- ZnS (zincblende, F-43m, Z = 4, pure end member of linear composition fit): conventional cell volume (measured) 158.3 Å³
- Cs2Te5 (Cmcm, Z = 4): conventional cell volume (measured) 1168 Å³
- C4H8O5N2 (Pnma, 76 atoms per cell, 218 K, diffraction): conventional cell volume (measured) 697.8 Å³
- Ca6MnN5 (P63/mcm, 24 atoms per cell, powder X-ray diffraction): conventional cell volume (measured) 413.4 Å³
- FeS2 (Pnnm, Z = 2, diffraction): conventional cell volume (measured) 81.65 Å³
- KNaSiF6 (Pnma, 36 atoms per cell, diffraction): conventional cell volume (measured) 502 Å³
- CuC6O2N6H4 (P21/m, Z = 2, 120 K, diffraction): conventional cell volume (measured) 449.2 Å³
- Lu2V2O7 (Fd-3m, Z = 8, X-ray diffraction): conventional cell volume (measured) 980 Å³
- SmScO3 (orthorhombic perovskite, Pnma, Z = 4, Pnma setting, powder X-ray diffraction): conventional cell volume (measured) 253.5 Å³
- PuSb (Fm-3m, Z = 4): conventional cell volume (measured) 243 Å³
- CaFCl (PbFCl type, P4/nmm, Z = 2, single crystal, X-ray diffraction): conventional cell volume (measured) 103.4 Å³
- Zn2SnO4 (spinel, Fd-3m, Z = 8): conventional cell volume (measured) 650.6 Å³